With PBEsol, we obtain for a germanium-for-arsenic substitution in Nb2AsP in No. 44 (with 11.1% germanium) an a-axis lattice constant of 3.355 Å, a b lattice parameter of 3.409 Å, a unit-cell edge length c of 11.44 Å, a mean distance between the dopant and its 6 nearest neighbours of 2.604 Å and a change in average atomic volume of 0.051 %. Experimentally, NaSbF6 (Fm-3m) at ambient pressure has a = 8.184 Å (powder X-ray diffraction). With r2SCAN, we obtain for sodium hexafluoroantimonate in No. 225 (at p = 6 GPa) an a-axis lattice constant of 7.921 Å, a ρ_calc of 3.458 g/cm^3, a mean distance to the closest neighbouring atom of 1.900 Å, a minimum first-shell coordination distance d_min of F of 1.873 Å, a longest F bond length in the first coordination shell of 1.873 Å and a ΔV/V0 of -12.28 %.